According to r2SCAN+rVV10, Sr2GaSnP (P21/m) has an E_above_hull of 22 meV per atom, a cohesive energy (E_coh) of 3.69 eV atom⁻¹, a total DOS at the Fermi energy of 0.03 per eV per atom, an unenhanced Sommerfeld coefficient γ of 0.35 mJ/(mol K²), a mass per unit volume of 4.34 g/cm3 and a formation energy with SOC of -0.908 eV atom⁻¹. According to r2SCAN, quasi-harmonic to first order, at constant pressure, with the electrons' part, if any, perovskite GdScO3 has a r2SCAN isobaric heat capacity at 300 K of 101.0 J/(mol K). At the r2SCAN level, MgTa2S4 (Imm2) shows a phonon entropy at 50 K of 11.2 J/(mol K), a phonon entropy at 100 K of 44.1 J/(mol K), a phonon entropy at 200 K of 115.5 J/(mol K), a phonon entropy at 298 K of 172.9 J/(mol K), a phonon entropy at 600 K of 286.3 J/(mol K) and a phonon entropy at 1000 K of 373.8 J/(mol K). According to r2SCAN, Sr3Ag5In6 (Pmmn) has an E_above_hull of 31 meV per atom, a cohesive energy (E_coh) of 2.81 eV atom⁻¹, a total DOS at the Fermi energy of 0.39 per eV per atom, an unenhanced Sommerfeld coefficient γ of 13.0 mJ/(mol K²) and a mass per unit volume of 7.13 g/cm3. At the r2SCAN level, Fe2SbSe3 (Pm) shows an E_above_hull of 157 meV per atom, a cohesive energy (E_coh) of 3.45 eV atom⁻¹, a total DOS at the Fermi energy of 0.56 per eV per atom, an unenhanced Sommerfeld coefficient γ of 7.86 mJ/(mol K²), a mass per unit volume of 6.42 g/cm3 and a formation energy with SOC of -0.204 eV atom⁻¹. According to r2SCAN, Sc2Au3Al (P-3m1) has an E_above_hull of 83 meV per atom, a cohesive energy (E_coh) of 4.42 eV atom⁻¹, a total DOS at the Fermi energy of 0.48 per eV per atom, an unenhanced Sommerfeld coefficient γ of 6.78 mJ/(mol K²), a mass per unit volume of 10.76 g/cm3 and a formation energy with SOC of -0.792 eV atom⁻¹. According to r2SCAN+rVV10, Pd5InSe2 (I4/mmm) has an E_above_hull of 22 meV per atom, a cohesive energy (E_coh) of 4.21 eV atom⁻¹, a total DOS at the Fermi energy of 0.45 per eV per atom, an unenhanced Sommerfeld coefficient γ of 8.48 mJ/(mol K²) and a mass per unit volume of 9.23 g/cm3. According to r2SCAN, VPtGa (F-43m) has a lowest zone-center optical phonon frequency (negative if imaginary) of 204.9 cm⁻¹, an average linear thermal expansion coefficient at 300 K of 6.869 ×10⁻⁶ K⁻¹, a mean Gruneisen parameter ⟨γ⟩ (300 K) of 1.575, an isobaric heat capacity C_p at T = 300 K of 70.05 J/(mol K) and an entropy S at T = 298.15 K of 91.44 J/(mol K). At the r2SCAN level, Y6Pt13Al4 (Im-3m) shows a molar heat capacity at constant volume at 50 K of 218 J/(mol K), a molar heat capacity at constant volume at 100 K of 402 J/(mol K), a molar heat capacity at constant volume at 200 K of 513 J/(mol K), a molar heat capacity at constant volume at 298 K of 545 J/(mol K), a molar heat capacity at constant volume at 600 K of 566 J/(mol K) and a molar heat capacity at constant volume at 1000 K of 570 J/(mol K). At the r2SCAN level, BaCuMgF7 (P21/c) shows a phonon entropy at 50 K of 17 J/(mol K), a phonon entropy at 100 K of 62 J/(mol K), a phonon entropy at 200 K of 158 J/(mol K), a phonon entropy at 298 K of 235 J/(mol K), a phonon entropy at 600 K of 394 J/(mol K) and a phonon entropy at 1000 K of 517 J/(mol K). According to r2SCAN, Y4AsPS2 (P2/m) has an E_above_hull of 7 meV per atom, a cohesive energy (E_coh) of 5.69 eV atom⁻¹, a total DOS at the Fermi energy of 0.32 per eV per atom, an unenhanced Sommerfeld coefficient γ of 6.08 mJ/(mol K²) and a mass per unit volume of 4.85 g/cm3. At the r2SCAN+DMFT at 600 K with a fixed double counting level, Ti5TaC5 (C2/m) shows a magnetic-ion PDOS normalized to the total DOS at the poorer DMFT gap edge (0 when the gap is absent or determined by a wide band) of 0.00 % and an electronic heat capacity coefficient by DMFT of 9 mJ/(mol K²). According to harmonic phonons (r2SCAN, with PBEsol+U's Born charges), LaMnSbO6 (Pna21) has an ω_upper/ω_lower of the lowest phonon gap (r2SCAN, 1 if none) of 1, a r2SCAN ZPE of 69.9 meV per atom, an entropy of lattice vibrations at 298 K at the r2SCAN level of 158.4 J/(mol K), a r2SCAN harmonic phonon heat capacity at 298 K of 168.3 J/(mol K) and a volumetric lattice heat capacity C_V/V at 298 K from r2SCAN harmonic phonons of 2.557 MJ/(m³·K). According to r2SCAN, TiZn2Ga (P4/mmm) has an E_above_hull of 0.0 meV per atom, a cohesive energy (E_coh) of 2.99 eV atom⁻¹, a total DOS at the Fermi energy of 0.34 per eV per atom, an unenhanced Sommerfeld coefficient γ of 3.24 mJ/(mol K²) and a mass per unit volume of 7.04 g/cm3. According to PBEsol+DMFT, Ti5Nb3 (P4/mmm) has an electronic heat capacity coefficient of 42.272 mJ/(mol K²). At the r2SCAN+rVV10 level, NiBi3 (Pnma) shows an E_above_hull of 13 meV per atom, a cohesive energy (E_coh) of 3.13 eV atom⁻¹, a total DOS at the Fermi energy of 0.46 per eV per atom, an unenhanced Sommerfeld coefficient γ of 4.32 mJ/(mol K²), a mass per unit volume of 10.9 g/cm3 and a formation energy with SOC of 0.039 eV atom⁻¹. In experiments on it, the Sommerfeld coefficient is 11.08 mJ/(mol K²) (from the low-temperature heat capacity, on a polycrystal), the density is 10.9 g/cm³ (single crystal, X-ray density, X-ray diffraction) and the formation enthalpy is -8.001 kJ/mol (298.15 K, solution calorimetry in liquid Bi). At the a learned potential, harmonic, on a structure that the potential relaxed and DFT didn't level, BaNi10 (P-3) (element: Ba) shows a first phononic band gap edge ratio from a machine-learned interatomic potential (upper/lower, 1 when there is no gap) of 1, a zero-point vibrational energy (ZPVE) from a machine-learning interatomic potential of 35.4 meV per atom, a vibrational entropy at 298 K from a machine-learning potential of 334 J/(mol K) and a Ba-projected average phonon frequency ⟨ω⟩ (ML potential) of 62 cm⁻¹. At the r2SCAN level, Ti3Zn2Ga2 (Cmmm) shows an E_above_hull of 35 meV per atom, a cohesive energy (E_coh) of 3.63 eV atom⁻¹, a total DOS at the Fermi energy of 0.51 per eV per atom, an unenhanced Sommerfeld coefficient γ of 8.40 mJ/(mol K²) and a mass per unit volume of 6.45 g/cm3. At the r2SCAN level, MgPd4Al3 (P4/mmm) shows an E_above_hull of 12 meV per atom, a cohesive energy (E_coh) of 4.48 eV atom⁻¹, a total DOS at the Fermi energy of 0.32 per eV per atom, an unenhanced Sommerfeld coefficient γ of 6.08 mJ/(mol K²) and a mass per unit volume of 7.59 g/cm3. At the r2SCAN level, Mn8Ge (Fmmm) shows an E_above_hull of 28 meV per atom, a cohesive energy (E_coh) of 3.35 eV atom⁻¹, a total DOS at the Fermi energy of 0.58 per eV per atom, an unenhanced Sommerfeld coefficient γ of 12.24 mJ/(mol K²) and a mass per unit volume of 6.40 g/cm3. At the r2SCAN level, Ca2CoB10 (Pbam) shows an E_above_hull of 19 meV per atom, a cohesive energy (E_coh) of 5.88 eV atom⁻¹, a total DOS at the Fermi energy of 0.05 per eV per atom, an unenhanced Sommerfeld coefficient γ of 1.4 mJ/(mol K²) and a mass per unit volume of 3.16 g/cm3. According to PBEsol+DMFT, ReRhCoSi (F-43m) has an electronic heat capacity coefficient of 33.652 mJ/(mol K²). At the r2SCAN level, Ac2Sc2Ge2C (I4/mmm) shows an E_above_hull of 0.0 meV per atom, a cohesive energy (E_coh) of 5.26 eV atom⁻¹, a total DOS at the Fermi energy of 0.07 per eV per atom, an unenhanced Sommerfeld coefficient γ of 1.19 mJ/(mol K²), a mass per unit volume of 6.75 g/cm3 and a formation energy with SOC of -0.903 eV atom⁻¹. At the r2SCAN level, KMoSbO5 (P21/c) shows a phonon entropy at 50 K of 26.4 J/(mol K), a phonon entropy at 100 K of 72.8 J/(mol K), a phonon entropy at 200 K of 150.4 J/(mol K), a phonon entropy at 298 K of 208.8 J/(mol K), a phonon entropy at 600 K of 328.8 J/(mol K) and a phonon entropy at 1000 K of 425.6 J/(mol K). According to r2SCAN, LiLuW2O8 (P2/c) has a phonon entropy at 50 K of 22 J/(mol K), a phonon entropy at 100 K of 66 J/(mol K), a phonon entropy at 200 K of 158 J/(mol K), a phonon entropy at 298 K of 239 J/(mol K), a phonon entropy at 600 K of 414 J/(mol K) and a phonon entropy at 1000 K of 558 J/(mol K). At the r2SCAN level, CaFe2C2 (Fddd) shows an E_above_hull of 123 meV per atom, a cohesive energy (E_coh) of 5.35 eV atom⁻¹, a total DOS at the Fermi energy of 0.24 per eV per atom, an unenhanced Sommerfeld coefficient γ of 2.80 mJ/(mol K²) and a mass per unit volume of 5.32 g/cm3. At the r2SCAN level, SnBF4 (P21/c) shows an E_above_hull of 78 meV per atom, a cohesive energy (E_coh) of 4.72 eV atom⁻¹, a total DOS at the Fermi energy of 0.01 per eV per atom, an unenhanced Sommerfeld coefficient γ of 0.12 mJ/(mol K²), a mass per unit volume of 4.28 g/cm3 and a formation energy with SOC of -2.558 eV atom⁻¹. According to r2SCAN, amorphous W60Si20N20 (remark: a learned potential made the glass) has a phonon entropy at 300 K of 3.38 k_B per atom and a phonon zero-point energy of 48.8 meV per atom. According to PBEsol+DMFT, the (100) surface plane of Co2B (I4/mcm) (7.4 Å film) has an electronic heat capacity coefficient of 50.43 mJ/(mol K²). At the r2SCAN level, Ni3B (Cmcm) shows a molar heat capacity at constant volume at 50 K of 12.8 J/(mol K), a molar heat capacity at constant volume at 100 K of 40.8 J/(mol K), a molar heat capacity at constant volume at 200 K of 71.6 J/(mol K), a molar heat capacity at constant volume at 298 K of 84.0 J/(mol K), a molar heat capacity at constant volume at 600 K of 95.2 J/(mol K) and a molar heat capacity at constant volume at 1000 K of 98.0 J/(mol K). Experiment gives Ni3B (Pnma) a heat capacity of 89.6 J/(mol K) (298 K). At the PBEsol+DMFT level, TaMoCuPt (Pmmm) (on the lattice of TaMoIrPt) shows an electronic heat capacity coefficient of 9.256 mJ/(mol K²). At the PBEsol+DMFT level, TiW4 (I4/m) shows an electronic heat capacity coefficient of 6.960 mJ/(mol K²).